orthorhombic Ge2Sr3Zn3 (Cmcm)
functional: r²SCAN
interband ε2 averaged over 800–2500 nm: 20

tetragonal In2PtSe4 (I4/m)
functional: MPB, on r²SCAN+rVV10 with the gap of HSE06
smallest distance between the centers of two waveguides for 1550 nm light: 1239 nm

tetragonal CsCuO2Rb2 (I4/mmm)
functional: r²SCAN+rVV10
O-site Vzz: 5.21 ×10²¹ V/m²
quadrupole asymmetry parameter for oxygen: 0.00
modulus of the oxygen nuclear quadrupole coupling e²Qq/h: 3.22 MHz
highest pure quadrupole resonance frequency of oxygen: 0.967 MHz

RuAl (110) in contact with MgSiN2 (100) (β-NaFeO2 structure)
functional: r²SCAN+rVV10
interfacial distance: 1.90 Å

monoclinic C14H10N4S2 (P21/c)
functional: r²SCAN+rVV10
energy separation between the two highest valence bands: 0.00 eV

tetragonal AgCd2InS4 (I-42m), hole trapped by its own lattice distortion
functional: r²SCAN+rVV10
remark: no self-trapped carrier was found
polaron binding energy: 0.00 eV

zinc-blende CdTe (F-43m)
functional: derived from DFT (r²SCAN)
Eg (r2SCAN starting point of G0W0): 1.22 eV

cubic Li2MoSe4 (Fd-3m)
functional: PBEsol+U
cell volume per atom: 22.6 Å3/atom

tetragonal Na2O12SrV4 (P4/nbm)
functional: r²SCAN
B/G: 1.69
longitudinal acoustic velocity: 5.02 km s⁻¹
transverse elastic wave velocity vt: 2.89 km s⁻¹
vm: 3.20 km s⁻¹
Debye characteristic temperature: 390 K
theoretical minimum κL: 1.0 W/mK

P4/mcc TaTe4(100) on Pm-3m BaZrO3(100)
functional: r²SCAN+rVV10
closest atomic contact across the interface: 3.20 Å
interfacial dipole shift: 0.07 eV

film of CsCl-type ThTe (110) on monoclinic V2Se9 (110)
functional: r²SCAN+rVV10 with HSE06 band edges
remark: this method failed a lab check: a barrier's change between two metals on one substrate
n-type SBH: 0.57 eV
p-type SBH: 0.96 eV

hexagonal AlErZn(0001) (P63/mmc), outermost layer Er, subsurface ZnAl
functional: r²SCAN
E_vac − EF: 2.74 eV

C6H10N2Na2O10S2Zn (P21/c)
functional: r²SCAN+rVV10
mean net atomic charge of Na from Bader analysis: 0.90 e
mean net atomic charge of Zn from Bader analysis: 1.37 e
mean net atomic charge of C from Bader analysis: 0.65 e
mean net atomic charge of O from Bader analysis: -1.37 e
mean net atomic charge of N from Bader analysis: -1.16 e
mean net atomic charge of H from Bader analysis: 0.23 e

Ca2MnTa2O8 (C2/c)
functional: r²SCAN+U
centroid of the Ca-projected phonon DOS: 236 cm^-1
centroid of the Mn-projected phonon DOS: 165 cm^-1
centroid of the Ta-projected phonon DOS: 177 cm^-1
centroid of the O-projected phonon DOS: 437 cm^-1

CaNi2Ge2 (I4/mmm)
functional: r²SCAN
intensity reflection coefficient at 450 nm: 40 %
intensity reflection coefficient at 550 nm: 36 %
intensity reflection coefficient at 633 nm: 44 %
intensity reflection coefficient at 650 nm: 47 %

RbCdCl3 (Pnma), interstitial Cd
functional: r²SCAN+rVV10 with HSE06 band edges
remark: further charges may be stable
(+2/0) charge transition level above the VBM: 3.13 eV
(+2/0) charge transition level below the CBM: 1.99 eV

ZrTe5 (Cm)
functional: r²SCAN + spin-orbit coupling
remark: The undoped crystal's own electrons and holes change the coefficient by 10 μV/K or more up to 10¹⁸ per cm³ at 300 K, up to 10¹⁹ at 600 K and up to 10²⁰ at 900 K, and the second set's often at heavier doping and lower temperature too. Those values hang on the gap, and on giving electrons and holes the same relaxation time. r2SCAN usually makes a gap too narrow. HSE06 gives these bands a gap of 0.29 eV
ratio of electrical conductivity to relaxation time at 300 K without doping: 0.040 ×10¹⁸ per Ω m s
ratio of electrical conductivity to relaxation time at 600 K without doping: 0.94 ×10¹⁸ per Ω m s
ratio of electrical conductivity to relaxation time at 900 K without doping: 3.5 ×10¹⁸ per Ω m s

triclinic C10H9ClN4OS (P-1)
functional: r²SCAN+rVV10
ΔHf: -0.06 eV per atom

hexagonal AuZn4Zr (P6/mmm)
functional: SevenNet-l3i5 (machine-learned potential)
lowest zone-centre optic mode frequency (negative when imaginary): 52.79 cm^-1

InGaN2 (P-4m2)
functional: HSE06
calculated minimum vertical gap between the valence and conduction bands: 0.76 eV
calculated band gap with SOC: 0.76 eV
expt.: In0.5Ga0.5N (alloy, wurtzite, P63mc): band gap 1.75 eV (film, 295 K, optical absorption)

TiMnSi2 (Pbam), (100) surface, ending in Ti3Si2 over 2 Si
functional: r²SCAN
E_surf: 2.01 J m⁻²

orthorhombic Ba2InS5Y (Cmc21), T = 600 K
functional: r²SCAN+rVV10
median vg of heat-carrying phonons along the κ_max direction: 1.6 km s⁻¹
median relaxation time τ of the heat carriers in the direction of maximum thermal conductivity: 4.2 ps

rock-salt indium monoselenide (Fm-3m)
functional: r²SCAN
absorption cross section per particle volume (C_abs/V) for a small sphere immersed in water, 400 to 700 nm: 7.4 μm²/μm³
absorption cross section per particle volume (C_abs/V) for a small sphere immersed in water, 700 to 1350 nm: 26 μm²/μm³

P6/mmm FeSn(0001) on P-3m1 SrMg2Sb2(0001)
functional: r²SCAN+rVV10
remark: this method failed a lab check: work of separation
ideal work of separation: 1.32 J m⁻²

tetragonal NiPd4Pt4 (I4/mmm)
functional: r²SCAN
magnetisation μ0M: 0.38 T
spin polarization of the density of states at the Fermi level: -49 %

LaBiS (I4/mmm)
functional: r²SCAN+rVV10
La-site Vzz: -3.24 ×10²¹ V/m²
quadrupole asymmetry parameter for lanthanum: 0.00
modulus of the lanthanum nuclear quadrupole coupling e²Qq/h: 16.1 MHz
highest pure quadrupole resonance frequency of lanthanum: 3.46 MHz
Bi-site Vzz: -88.5 ×10²¹ V/m²
quadrupole asymmetry parameter for bismuth: 0.18

hexagonal Ga3RhSc3Sn2 (P-62m)
functional: r²SCAN
remark: metallic, and in good metals electrons carry most of the heat
B/G: 1.68
longitudinal acoustic velocity: 4.96 km s⁻¹
transverse elastic wave velocity vt: 2.86 km s⁻¹
vm: 3.17 km s⁻¹
Debye characteristic temperature: 352 K
theoretical minimum κL: 0.82 W/mK

tetragonal Bi2OSe2 (P4/nmm)
functional: r²SCAN+rVV10
Se 4p orbital occupancy per atom: 4.6
barycentre of the filled part of the Se 4p band referenced to the valence band edge Ev: -2.08 eV

Y2CuAl3 (Cm)
functional: HSE06
B0: 78 GPa

monoclinic Al3LaO6 (C2/c)
functional: r²SCAN
E above hull: 103 meV per atom
E_coh: 6.53 eV per atom
D_calc: 4.02 g/cm^3

orthorhombic La3MoO7 (Cmcm)
functional: r²SCAN+U and HSE06
remark: has imaginary modes
high-frequency dielectric constant ε∞: 4.61
refractive index: 2.15
birefringence magnitude: 0.017
reflectance in the transparent region below the gap: 0.133
αel: 21.6 Å³ per formula unit
max. polar LO freq.: 679 cm^-1

orthorhombic AgDySe2 (P212121)
functional: r²SCAN
Ag-site Vzz: 6.46 ×10²¹ V/m²
quadrupole asymmetry parameter for silver: 0.15